Task: estimate the r2SCAN+rVV10 result for TiOF2 in C2221.
Answer: vibrational free energy (50 K) 65 meV/atom, vibrational free energy (100 K) 64 meV/atom, vibrational free energy (200 K) 55 meV/atom, vibrational free energy (298 K) 39 meV/atom, vibrational free energy (600 K) -48 meV/atom and vibrational free energy (1000 K) -218 meV/atom

Q: What does r2SCAN give for distrontium divanadate (Sr₂V₂O₇) in #2?
A: The elastic constant (C44) is 21.7 GPa, the elastic constant (C55) is 42.0 GPa, the elastic constant (C66) is 35.0 GPa, the elastic constant (C14) is 2.5 GPa, the elastic constant (C15) is -17.2 GPa and the elastic constant (C16) is -13.1 GPa.

Q: What does r2SCAN give for Cu₃MnTe₂S₂ in #35?
A: The electrons per atom (filled shells, Te 5p) is 4.5, the band centre from the Fermi level (filled shells, Te 5p) is -2.78 eV, the electrons per atom (filled shells, S 3p) is 4.8 and the band centre from the Fermi level (filled shells, S 3p) is -3.90 eV.

Task: estimate the HSE06 result for BaMnSnF6 in P3.
Answer: calculated band gap 5.3 eV

Q: What does r2SCAN+U+rVV10 give for MnUCl6 in P-31c?
A: The energy above hull is 40 meV/atom, the density is 3.80 g/cm³ and the formation energy with spin-orbit coupling is -1.873 eV/atom.

Task: estimate the PBEsol result for Bi substituting for Ti (8-fold site) in Ti5Si3 in P63/mcm (1 in 30).
Answer: substitution energy 4.4 eV

Task: estimate the r2SCAN with HSE06 band edges result for nitrogen at the oxygen position in Bi₃SbO₇ in #2 (2i site at (0.09, 0.93, 0.27), under the growth conditions most favorable for the defect).
Answer: formation energy with Fermi level at valence band top (charge +1) 2.52 eV, formation energy with Fermi level at valence band top (charge 0) 3.27 eV and formation energy with Fermi level at valence band top (charge -1) 4.18 eV

Q: What does r2SCAN+U+rVV10 give for copper(II) hexafluoroarsenate (Cu(AsF₆)₂) in #2?
A: The nearest neighbours (As–F) is 1.68 Å and the nearest neighbours (Cu–F) is 1.90 Å.

Q: What does r2SCAN give for InAlSi2 in P4/mmm?
A: The density is 4.411 g/cm³, the mean distance to the nearest neighbour is 2.653 Å, the lattice constant a is 3.440 Å, the lattice constant c is 6.298 Å and the mean distance from the Si site to its 13 nearest neighbours is 3.036 Å.

Q: What does r2SCAN give for Y₃Rh₂Au in #123?
A: The plasma frequency is 5.16 eV, the rms Fermi velocity is 6.13 ×10⁵ m/s, the resistivity times mean free path is 12.4 ×10⁻¹⁶ Ω m², the lowest plasma frequency is 5.05 eV, the highest plasma frequency is 5.38 eV and the resistivity times mean free path along best axis is 12.3 ×10⁻¹⁶ Ω m².

Q: What does PBEsol give for orthorhombic dicadmium stannate?
A: The elastic Debye temperature is 360.6 K.

Task: estimate the r2SCAN result for AuRhS₂ in #15 (evaluated at temperature T = 600 K).
Answer: cubic forces at classical thermal displacements percent of harmonic 21, four phonon percent of heat carrying phonons scattering 17 and tunnelling percent of conductivity 2

Task: estimate the r2SCAN result for CaRuAsF in #129.
Answer: interband ε2 (0.5 eV) 2.2, interband ε2 (0.75 eV) 4.8, interband ε2 (1 eV) 4.6, interband ε2 (1.25 eV) 4.8, interband ε2 (1.5 eV) 4.6 and interband ε2 (2 eV) 13

Task: estimate the r2SCAN shifted to the HSE06 gap result for SnTcF₆ in #148.
Answer: onset of direct absorption at 1 per μm 3.76 eV, calculated onset above band gap 0.02 eV, onset of direct absorption at 10 per μm 3.89 eV, direct absorption at 589 nm 0.00 per μm and efficiency of an ideal solar cell 0.5 μm thick by direct absorption 0.3 %

Task: estimate the r2SCAN result for tin-119 Mössbauer spectra of Pt₂CuSn in #139.
Answer: isomer shift against CaSnO3 or SnO2 (Sn) 1.20 mm/s, quadrupole splitting (Sn) 0.41 mm/s, field gradient Vzz (Sn) -5.00 ×10²¹ V/m² and field gradient's asymmetry (Sn) 0.00

Q: What does r2SCAN give for the (112̄6) surface plane of Ca₂₁HgSn₆Te₂₈ in #148?
A: The surface energy is 0.4 J/m2.

Q: What does PBEsol give for FrK₃Br₄ in #65?
A: The lowest optical phonon at the zone centre (negative if imaginary) is 30.79 cm⁻¹, the mean electronic relative permittivity is 2.672 and the long-wavelength refractive index (mean over directions) is 1.635.

Task: estimate the r2SCAN + spin-orbit coupling result for negative charge carriers (e⁻) in CuAlGeSe₄ in #82.
Answer: Seebeck coefficient at 600 K (doping 1e+18 per cm³) -591 μV/K, Seebeck coefficient at 600 K (doping 1e+19 per cm³) -394 μV/K, Seebeck coefficient at 600 K (doping 1e+20 per cm³) -210 μV/K and Seebeck coefficient at 600 K (doping 1e+21 per cm³) -81 μV/K

Q: What does r2SCAN give for PuPd₅ in #65?
A: The interband ε2 (0.5 eV) is 59, the interband ε2 (0.75 eV) is 33, the interband ε2 (1 eV) is 29, the interband ε2 (1.25 eV) is 29, the interband ε2 (1.5 eV) is 28 and the interband ε2 (2 eV) is 20.

Task: estimate the r2SCAN+rVV10 result for P-4m2 InGaAs2(112) [zincblende (110)] on Fd-3m MgAl2O4(100), fit 4.
Answer: shortest distance across 1.90 Å

In the lab, C12H14N4O2 (P21/c) shows a volume of 9.33 Å³/atom (288 K, diffraction).
Q: What does r2SCAN+rVV10 give for C₁₂H₁₄N₄O₂ in #14?
A: The volume is 8 Å³/atom.

Q: What does r2SCAN give for La₆CuAl in #139?
A: The unscreened plasma energy of free electrons is 2.53 eV, the least unscreened plasma energy over polarisations is 1.97 eV, the lowest plasmon is 10.92 eV, the plasmonic quality −ε1/ε2 at 633 nm is 0.39, the sunlight absorbed by an opaque piece is 36 % and the daylight through a 10 nm film is 22 %.

Q: What does PBEsol give for La₂PdNi₃As₄ in #115?
A: The density of states within about 0.4 eV of the Fermi level is 0.469 states/eV per atom.

Q: What does PBEsol give for ordered In₀.₇₅Al₀.₂₅As in #156 ((0001) biaxial strain, ε = +1.5%)?
A: The energy relative to the unstrained cell is 4.570 meV/atom and the mean in-plane stress, positive in tension is 1.770 GPa.

Experimentally, CsFeBP3O11 (phase not stated) has a density of 3.434 g/cm³ (orthorhombic, calculated from X-ray cell).
Task: estimate the r2SCAN+U result for CsFeBP₃O₁₁ in #62.
Answer: shear modulus 46.8 GPa, Young's modulus 120 GPa, Poisson ratio 0.28, density 3.32 g/cm³, hydrostatic bulk modulus 89.3 GPa and universal anisotropy index 0.33

Task: estimate the r2SCAN+rVV10 result for Na₂TmYTe₄ in #10.
Answer: hole mass (along a) 0.38 m_e, hole mass (along b) 0.38 m_e and hole mass (normal to the ab plane) 2.5 m_e

Q: What does r2SCAN give for Y₃RuCu₂ in #123?
A: The bulk modulus is 86 GPa.

Q: What does r2SCAN give for ScZr2Cu3 in Cmmm?
A: The states at the Fermi level per eV per atom of its element (Sc 3d) is 0.90, the states at the Fermi level per eV per atom of its element (Zr 4d) is 1.04 and the states at the Fermi level per eV per atom of its element (Cu 3d) is 0.13.

Q: What does r2SCAN with HSE06 band edges give for oxygen at the nitrogen position in beta-gallium mononitride (at the defect's most favorable μ limit) (remark: further charges may be stable)?
A: The formation energy with Fermi level at valence band top (charge +1) is -1.85 eV and the formation energy with Fermi level at valence band top (charge 0) is 1.12 eV.

Q: What does GFN1-xTB (tight binding) give for NbMoS₄ in #160 (at a pressure of 4.5 GPa)?
A: The calculated band gap is 0.0 eV.

Q: What does r2SCAN+rVV10 give for C₁₆H₂₂N₄NiO₁₀S₂ in #2?
A: The mean Bader charge (N) is -1.33 e, the mean Bader charge (H) is 0.33 e, the mean Bader charge (Ni) is 1.34 e, the mean Bader charge (C) is 0.20 e, the mean Bader charge (O) is -1.34 e and the mean Bader charge (S) is 3.39 e.

Task: estimate the r2SCAN+rVV10 result for Tl₂SiSeS₂ in #2.
Answer: electron density of states mass 0.89 m_e, effective density of conduction states at 300 K 2.1e+19 per cm³, distance to the next conduction band 0.66 eV, hole mass 0.77 m_e, hole density of states mass 1.8 m_e and effective density of valence states at 300 K 6.3e+19 per cm³